First-principles data

formula	space group	case	theory	result	experiment
Hf2AuN	#63	-	r2SCAN meta-GGA	density of states at the Fermi energy 0.25 per eV per atom	-
ordered In0.25Al0.75P0.5As0.5	#160	+1% biaxial strain in the (0001) plane	r2SCAN meta-GGA	lattice strain Δd/d0 of the (0001) planes -0.505 %	-
HfTi2AuC	#123	-	r2SCAN meta-GGA	interband imaginary permittivity ε″ at 3 eV 12; interband imaginary permittivity ε″ at 5 eV 8.5	-
silver bismuth selenide (AgBiSe2)	#166	-	HSE06 hybrid DFT	theoretical lowest direct bandgap 2.19 eV; theoretical energy gap including spin-orbit interaction 1.10 eV; theoretical lowest direct bandgap including spin-orbit interaction 1.63 eV	AgBiSe2 (P-3m1): band gap 0.6 eV (at an unstated temperature)